Calculated properties

* rock salt strontium selenide, +0.75% axial strain in the [001] direction: GW (G₀W₀@PBEsol) calculated minimum direct band gap 4.064 eV [experiment: unstrained SrSe (NaCl type, Fm-3m): smallest direct gap = 4.47 eV (single crystal, 2 K, direct gap at X point)]
* CaCd$_2$P$_2$ (P-3m1): PBE0@PBE calculated minimum direct band gap 2.338 eV [experiment: band gap = 1.58 eV (powder, photoluminescence)]
* γ-lithium metaborate, biaxially strained by +0.75% in the (001) plane: HSE06@PBE calculated minimum direct band gap 9.294 eV [experiment: unstrained LiBO2 (P21/c): optical gap = 7.56 eV (vacuum-UV transmission cutoff)]
* Cd$_4$SSe$_2$Te (Pm), biaxially strained by -1% in the (001) plane: LDA (remark: doubtful: the gap is so narrow that the bands may be crossed or inverted) calculated minimum direct band gap 0.107 eV